{"compound": "SrSnS3", "space_group": "Pnma", "method": "r2SCAN with spin–orbit coupling", "remark": "The undoped crystal's own electrons and holes change the coefficient by 10 μV/K or more up to 10¹⁸ per cm³ at 900 K, and the second set's often at heavier doping and lower temperature too. Those values hang on the gap, and on giving electrons and holes the same relaxation time. r2SCAN usually makes a gap too narrow. HSE06 gives these bands a gap of 1.61 eV", "undoped Seebeck coefficient (600 K) [μV/K]": -201, "undoped Seebeck coefficient (900 K) [μV/K]": -152}
{"compound": "Ni2PdPt", "space_group": "P4/mmm, tetragonal", "method": "r2SCAN meta-GGA", "calculated band gap [eV]": 0.00}
{"compound": "C14H4S12", "space_group": "P-1, triclinic", "method": "r2SCAN+rVV10 shifted to the HSE06 gap", "refractive index at long wavelengths": 2.18, "electronic permittivity": 4.75, "refractive index at 589 nm": 2.38, "birefringence at long wavelengths": 0.602, "birefringence at 589 nm": 0.771, "onset of direct absorption at 1 per μm [eV]": 2.10}
{"compound": "NbNi2Pd", "space_group": "Pmmn", "method": "r2SCAN meta-GGA", "mean Bader charge (Nb) [e]": 1.35, "mean Bader charge (Ni) [e]": -0.32, "mean Bader charge (Pd) [e]": -0.71}
{"compound": "LaCo2Ga2B", "space_group": "P4/mmm, tetragonal", "method": "r2SCAN meta-GGA", "magnetic moment [μB/atom]": 0.30}
{"compound": "Ag3InHfTe4", "space_group": "P-43m, cubic", "method": "r2SCAN+rVV10", "remark": "elastically unstable", "elastic constant (C11) [GPa]": 42.1, "elastic constant (C12) [GPa]": 26.4, "elastic constant (C44) [GPa]": -7.9}
{"compound": "Mg3V5O4(BO3)4", "space_group": "P1", "method": "r2SCAN+U", "elastic constant (C45) [GPa]": -0.5, "elastic constant (C46) [GPa]": 0.3, "elastic constant (C56) [GPa]": 0.2}
{"compound": "Cu2As2O7", "space_group": "C2/m, monoclinic", "method": "r2SCAN meta-GGA", "energy above hull [meV/atom]": 12, "cohesive energy [eV/atom]": 4.14, "density [g/cm³]": 4.76, "expt.": "Cu2As2O7 (monoclinic): density 4.67 g/cm³"}
{"compound": "Ho2Si4CN6", "space_group": "P21/c", "system": "C vacancy", "method": "HSE06 hybrid DFT", "remark": "further charges may be stable; 4f levels left out", "transition level above valence band (+4/+2) [eV]": 0.36, "transition level below conduction band (+4/+2) [eV]": 4.06, "transition level above valence band (+2/0) [eV]": 2.24, "transition level below conduction band (+2/0) [eV]": 2.19, "transition level above valence band (0/-1) [eV]": 3.40, "transition level below conduction band (0/-1) [eV]": 1.02}
{"compound": "Mg6MnO8", "space_group": "Fm-3m", "system": "at 600 K", "method": "r2SCAN+U", "frequency below which heat is carried in 100 nm grains (50%) [cm-1]": 152, "frequency below which heat is carried in 100 nm grains (90%) [cm-1]": 460}
{"compound": "orthorhombic BaF2", "space_group": "Pnma", "system": "at 300 K", "method": "r2SCAN meta-GGA", "lattice thermal conductivity within one 100 nm grain (a) [W/(m K)]": 1.4, "lattice thermal conductivity within one 100 nm grain (b) [W/(m K)]": 1.4, "lattice thermal conductivity within one 100 nm grain (c) [W/(m K)]": 1.2}
{"compound": "Ti4GaSn", "space_group": "C2/m, monoclinic", "system": "Sn-119 Moessbauer spectrometry", "method": "r2SCAN meta-GGA", "isomer shift against CaSnO3 or SnO2 (Sn) [mm/s]": 1.65, "quadrupole splitting (Sn) [mm/s]": -0.82, "field gradient Vzz (Sn) [×10²¹ V/m²]": 9.86, "field gradient's asymmetry (Sn)": 0.12}
{"compound": "La2SiO5(010) [P21/c] covered by TiO2(100) [P42/mnm]", "method": "r2SCAN+rVV10 with HSE06 band edges", "valence offset (film less substrate) [eV]": -0.35, "conduction offset (film less substrate) [eV]": -3.22}
{"compound": "Hf6C", "space_group": "P-31m, trigonal", "method": "AM05", "remark": "doubtful: it includes the strain energy of another functional's geometry", "formation energy [eV/atom]": -0.24}
{"compound": "AgRhF4", "space_group": "P21/c, monoclinic", "system": "positive charge carriers (holes)", "method": "HSE06 with spin–orbit coupling", "Seebeck coefficient at 900 K (doping 1e+18 per cm³) [μV/K]": 764, "Seebeck coefficient at 900 K (doping 1e+19 per cm³) [μV/K]": 566, "Seebeck coefficient at 900 K (doping 1e+20 per cm³) [μV/K]": 368, "Seebeck coefficient at 900 K (doping 1e+21 per cm³) [μV/K]": 175}
{"compound": "CdP2", "space_group": "P21/c, monoclinic", "method": "HSE06 hybrid DFT", "calculated least direct gap [eV]": 1.18, "calculated band gap with spin-orbit coupling [eV]": 1.18, "expt.": "CdP2 (P43212): band gap 2.06 eV (single crystal, 300 K), band gap 2.02 eV (single crystal, 293 K)"}
{"compound": "arsenopyrite (FeAsS)", "system": "T/K = 600", "method": "r2SCAN meta-GGA", "frequency below which heat is carried (50%) [cm-1]": 107, "frequency below which heat is carried (90%) [cm-1]": 199}
{"compound": "BaFe2F8", "space_group": "C2, monoclinic", "method": "r2SCAN+U", "hole mass (at 2° from the normal to the ab plane) [m_e]": 8.3, "hole mass (along b) [m_e]": 12, "hole mass (at 2° from a) [m_e]": 30}
{"compound": "KC2O2N5", "space_group": "P-1", "method": "r2SCAN shifted to the HSE06 gap", "refractive index at 589 nm (at 31° from a)": 1.56, "refractive index at 589 nm (at 40° from c)": 1.96, "refractive index at 589 nm (at 52° from b)": 2.01}
{"compound": "C11H8FN3O", "space_group": "Pc", "method": "r2SCAN+rVV10", "field gradient Vzz (O) [×10²¹ V/m²]": -15.5, "field gradient's asymmetry (O)": 0.20, "quadrupole coupling size (O) [MHz]": 9.57, "highest NQR line (O) [MHz]": 2.85, "field gradient Vzz (F) [×10²¹ V/m²]": 26.9, "field gradient's asymmetry (F)": 0.17}
{"compound": "Zr6FeAl2", "space_group": "P-62m, hexagonal", "system": "(10-10) surface, Zr-terminated, with Al beneath", "method": "r2SCAN meta-GGA", "tensile surface stress averaged over directions [N/m]": 1.2}
{"compound": "Ba2La2ZnW2O12", "space_group": "R-3, rhombohedral", "system": "positive charge carriers (holes)", "method": "HSE06 with spin–orbit coupling", "highest power factor over relaxation time (300 K) [×10¹⁰ W/(m K² s)]": 13, "highest power factor over relaxation time (600 K) [×10¹⁰ W/(m K² s)]": 16, "highest power factor over relaxation time (900 K) [×10¹⁰ W/(m K² s)]": 16}
{"compound": "TiSi2O6", "space_group": "C2/c, monoclinic", "system": "native Ti interstitial", "method": "r2SCAN with HSE06 band edges", "remark": "further charges may be stable", "unpaired electrons (charge +4)": 0.00, "unpaired electrons (charge +3)": 1, "unpaired electrons (charge +2)": 2, "unpaired electrons (charge +1)": 3}
{"compound": "6-MnP4", "system": "positive charge carriers (holes)", "method": "r2SCAN with spin–orbit coupling", "remark": "The undoped crystal's own electrons and holes change the coefficient by 10 μV/K or more up to 10¹⁸ per cm³ at 600 K and up to 10¹⁹ at 900 K, and the second set's often at heavier doping and lower temperature too. Those values hang on the gap, and on giving electrons and holes the same relaxation time. r2SCAN usually makes a gap too narrow", "Seebeck coefficient at 900 K (doping 1e+19 per cm³) [μV/K]": 306, "Seebeck coefficient at 900 K (doping 1e+20 per cm³) [μV/K]": 366, "Seebeck coefficient at 900 K (doping 1e+21 per cm³) [μV/K]": 198}